First-principles data

KFeNbSe3 [#11]
functional: r2SCAN meta-GGA
m_e*: 0.95 m0

ThO2 [#225], electron carriers
functional: HSE06+SOC
Seebeck coefficient (1e+18 cm⁻³ doping, 600 K): -846 μV K⁻¹
Seebeck coefficient (1e+19 cm⁻³ doping, 600 K): -647 μV K⁻¹
Seebeck coefficient (1e+20 cm⁻³ doping, 600 K): -449 μV K⁻¹
Seebeck coefficient (1e+21 cm⁻³ doping, 600 K): -253 μV K⁻¹

CuV3(PO4)6 [R3], Cu 2p core level, reference: copper, in space group 225
functional: r2SCAN meta-GGA
remark: Divalent Cu's line probably comes out about 1.5 eV too low, so even the shift's sign may be wrong
initial-state core-level shift: 1.20 eV
screening contribution to the core-level shift: -2.16 eV

Ni2PdPtGe2 [#99]
functional: r2SCAN meta-GGA
theoretical electronic band gap: 0.00 eV

Au3SnP7 [#11], at 300 K
functional: r2SCAN meta-GGA
median MFP of heat-carrying phonons: 41 nm
median group velocity v_g of the heat carriers: 2.2 km s⁻¹
median τ of heat-carrying phonons: 15 ps

La2O2Se [#164]
functional: r2SCAN meta-GGA
dω/dP of the highest-frequency phonon: 1.8 cm-1/GPa
Gruneisen parameter of the highest phonon mode: 0.46
minimum phonon Gruneisen parameter with a low-frequency cutoff of 50 cm-1: 0.46
elastic bulk modulus: 97 GPa

CaCuO2 [#65]
functional: vdW-DF-cx
V/N: 11.7 A^3/atom

LiCrS2 [#12]
functional: PET-OMat-S (machine-learned potential)
V/N: 15.9 A^3/atom
lab value: LiCrS2 (P-3m1): volume = 15.57 Å³/atom (diffraction)

PdIn2 [#221]
functional: r2SCAN meta-GGA
net magnetic moment μ: 0.00 Bohr magnetons per atom

KBaBi [#216]
functional: PET-MAD-S 1.6+D3(BJ) (machine-learned potential)
B_0: 19 GPa

MgSn(CO3)2 [R-3], 119Sn Mössbauer spectrum
functional: r2SCAN meta-GGA
Sn Mössbauer isomer shift with respect to CaSnO3 or SnO2: 4.60 mm/s
Mössbauer quadrupole splitting of tin: 0.24 mm/s
main component V_zz of the EFG tensor at Sn: -2.87 ×10²¹ V/m²
(V_xx − V_yy)/V_zz at the Sn site: 0.00

SrAl2Si2O8 [#165], at 300 K
functional: r2SCAN meta-GGA
phonon frequency below which 50% of the heat is carried for a grain size of 100 nm: 115 cm⁻¹
phonon frequency below which 90% of the heat is carried for a grain size of 100 nm: 350 cm⁻¹